We ran r2SCAN+rVV10 on orthorhombic Ca6SbSe4 in No. 63 and found that its magnetization M is 0.09 μ_B/atom.
When a trigonal Ni2In3 (10-10)/hexagonal GaN (10-10) stack is calculated with r2SCAN+rVV10 with HSE06 band edges (remark: this method failed a lab check: a barrier's change between two metals on one substrate), the n-SBH is 1.50 eV and the p-SBH is 1.70 eV.
When orthorhombic Y5Ru2Te2 in No. 63 is calculated with r2SCAN+rVV10, the Fermi-level DOS projected onto Y 4d orbitals (per eV per Y atom) is 0.35, the Fermi-level DOS projected onto Ru 4d orbitals (per eV per Ru atom) is 0.25, the Fermi-level DOS projected onto Te 5s orbitals (per eV per Te atom) is 0.006 and the Fermi-level DOS projected onto Te 5p orbitals (per eV per Te atom) is 0.085.
We ran r2SCAN on tetragonal ScSnO2F in No. 99 and found that its occupation n_3d per Sc atom is 1.1, its mean energy of the filled scandium 3d states measured from the valence band edge is -4.03 eV, its occupation n_5s per Sn atom is 1.6, its mean energy of the filled tin 5s states measured from the valence band edge is -3.76 eV, its occupation n_5p per Sn atom is 1.1 and its mean energy of the filled tin 5p states measured from the valence band edge is -3.13 eV.
When orthorhombic Y2Co2Cu in No. 71 is calculated with r2SCAN, the Bader partial charge averaged over Y sites is 1.48 e, the Bader partial charge averaged over Co sites is -1.05 e and the Bader partial charge averaged over Cu sites is -0.85 e.
We ran r2SCAN+rVV10 on trigonal Sr2CdBr6 in No. 147 and found that its calculated band-gap energy is 3.27 eV.
We ran r2SCAN + spin-orbit coupling on tetragonal CrZnAl2 in No. 123 and found that its spin contribution to the magnetization is 0.59 T.
Experimentally, Cu3V2O8 (P-1) has a volume of 11.98 Å³/atom (diffraction). We ran HISS on triclinic copper(II) orthovanadate (Cu3V2O8) in No. 2 and found that its average volume per atom is 12.1 Å³/atom.
We ran PBEsol on orthorhombic Ca4TeSeF4 in No. 65 (biaxially strained by +3% in the (001) plane) (remark: without LO-TO splitting) and found that its maximum zone-center phonon frequency (no LO-TO splitting) is 373 cm⁻¹.
When cubic Cs2TlRhBr6 in No. 225 is calculated with r2SCAN+rVV10 shifted to the HSE06 gap, the static refractive index n(0) is 2.39, the high-frequency dielectric constant is 5.69, the index of refraction at 589 nm is 3.51, the energy at which direct absorption first reaches 1 per micrometre is 2.08 eV, the calculated onset–gap separation (E_onset − E_gap) is 0.01 eV and the energy at which direct absorption first reaches 10 per micrometre is 2.14 eV.
When triclinic Cu2Ti3O7 in No. 2 is calculated with r2SCAN, the K_0 is 105 GPa.
We ran r2SCAN on V2CoPt8 in C2/m and found that its μ_0M is 0.029 T and its spin polarization at the Fermi level is -29 %.